DFT results

[r2SCAN+rVV10] LiSnBr3 (R3c) (remark: without LO-TO splitting): highest-frequency Γ mode without LO–TO splitting = 267 cm^-1
[vdW-DF-cx] Ti2CS (P63/mmc), external pressure of 10 GPa: electronic DOS in a window of about ±0.2 eV centered on the Fermi energy = 0.233 states/eV per atom
[r²SCAN] Ti2TcB2 (Cmmm): density = 6.43 g/cc, energy above the lowest-energy combination of other phases = 42 meV atom⁻¹, crystal binding energy relative to isolated atoms = 6.48 eV/atom, total DOS at the Fermi energy = 0.49 per eV per atom
[DD-r2SCANH with spin-orbit coupling] NaSbSe2 (Cc): DD-r2SCANH minimum direct gap minus fundamental gap = 0.08 eV
[at 0 K, r2SCAN] rhombohedral PZO (R3c): largest linear electro-optic coefficient at constant strain = 14.16 pm/V, n³r^S in the optimum orientation = 175.9 pm/V, largest clamped electro-optic figure of merit n³r/ε with ε along the field = 4.71 pm/V
[WC] tantalum diantimonide (TaSb2) (C2/m): volume = 22.6 Å3/atom
[MACE-MPA-0 (machine-learned potential)] rock-salt barium sulfide (Fm-3m), neutral vacant Ba site (Va_Ba), 32-site supercell, μ_S at the S-rich limit: defect formation energy = 0.74 eV
[PBEsol] CrTiCN (Cm), under biaxial strain of +3% in the (001) plane: cell parameter a = 5.213 angstrom, lattice constant b = 3.080 angstrom, length of lattice vector c = 4.986 angstrom, density = 5.588 g/cc, mean nearest-neighbour (NN) spacing = 2.086 angstrom, shortest bond length from Cr to its first coordination sphere = 2.060 angstrom
[r²SCAN] Ti2Rh (I4/mmm): density = 7.23 g/cc, energy above the lowest-energy combination of other phases = -47 meV atom⁻¹, crystal binding energy relative to isolated atoms = 5.60 eV/atom, total DOS at the Fermi energy = 0.40 per eV per atom; vs lab value: Ti2Rh (phase not stated): density = 6.76 g/cm³
[PBE] nickel antimonide (NiSb) (P63/mmc), lattice parameters set to NiAs values: electronic DOS in a window of about ±0.2 eV centered on the Fermi energy = 0.318 states/eV per atom, largest atomic spin magnetic moment = 0.000 μ_B
[PBEsol] AuIn2 (Fm-3m): volume = 23.3 Å3/atom; vs lab value: volume = 22.91 Å³/atom (diffraction)
[r2SCAN+rVV10] Na2Li(SH)3 (Cm): density = 1.70 g/cc, energy above the lowest-energy combination of other phases = 21 meV atom⁻¹, crystal binding energy relative to isolated atoms = 3.05 eV/atom
[PBE] RbKNiSb2 (Cmcm): largest atomic spin magnetic moment = 0.000 μ_B
[r2SCAN+rVV10] MgInF3 (Pm-3m): density = 4.89 g/cc, energy above the lowest-energy combination of other phases = 93 meV atom⁻¹, crystal binding energy relative to isolated atoms = 4.41 eV/atom
[PBE] NaCeSi2N4 (I-4): shear modulus of elasticity = 69.3 GPa, Young modulus = 178 GPa
[r2SCAN+U] CdFeF4 (I41/a): volume = 12.5 Å3/atom
[rev-vdW-DF2] Pt2SSe3 (Cm), 2D sheet, 2-layer: cleavage energy E_cl = 0.42 J m⁻²
[PBE activation and segregation energies in a Korhonen-type stress, solute and void model] Cu–0.22% Zr with a grain size of 60 nm and Σ5(310) grain boundaries: log₁₀(τ/h) = 6.34
[r2SCAN, at 300 K with vibrations] half-Heusler MgNiSb (F-43m): r2SCAN volume at 300 K including vibrational effects = 18.56 Å3/atom
[HSE06] 2H-tungsten ditelluride (P63/mmc): calculated electronic band gap = 1.19 eV; vs lab value: WTe2 (1T', 6-layer polytype): band gap = 0.06 eV (quantum spin Hall monolayer on bilayer graphene/6H-SiC, ARPES)
[r2SCAN+rVV10] NaAs2F7 (Pmmn): density = 3.72 g/cc, energy above the lowest-energy combination of other phases = 34 meV atom⁻¹, crystal binding energy relative to isolated atoms = 3.76 eV/atom
[r²SCAN] NaCoSi2O6 (P43212): density = 2.88 g/cc, energy above the lowest-energy combination of other phases = 93 meV atom⁻¹, crystal binding energy relative to isolated atoms = 5.59 eV/atom
[r²SCAN] CaFeAgAs2 (P21/c): E_form = -0.57 eV/atom
[r2SCAN+rVV10] K2VO2(AsO4) (P1): total magnetic moment per atom = 0.00 μ_B/atom
[r2SCAN+U] Li6Mn5O12 (C2): site magnetic moment (max.) = 3.32 μ_B, magnetisation μ_0M = 0.17 T, lowest energy among non-FM spin configurations, referenced to FM = -18.7 meV per magnetic atom
[r²SCAN] SrCaAs2O7 (P21/c): total magnetic moment per atom = 0.00 μ_B/atom
[r2SCAN+rVV10] Cs2PbO2F2 (I4/mmm): density = 6.51 g/cc, energy above the lowest-energy combination of other phases = 62 meV atom⁻¹, crystal binding energy relative to isolated atoms = 3.78 eV/atom, total DOS at the Fermi energy = 0.16 per eV per atom
[HSE06] Bi3V3N8 (Pm): calculated smallest direct gap = 1.454 eV
[GFN1-xTB (tight binding)] CuBr (Fm-3m): calculated electronic band gap = 1.37 eV; vs lab value: CuBr (cubic, F-43m): band gap = 2.94 eV (293 K)
[r²SCAN] Ba3SrNb2O9 (P321): calculated electronic band gap = 3.54 eV
[EAM (force field)] Ti2PtAl (I4/mmm) (remark: doubtful: it relaxed to a cell whose proportions differ from the given one's by over 8%): bulk modulus = 123 GPa
[PBE] Th3Pt3As4 (I-43d): volume = 22.1 Å3/atom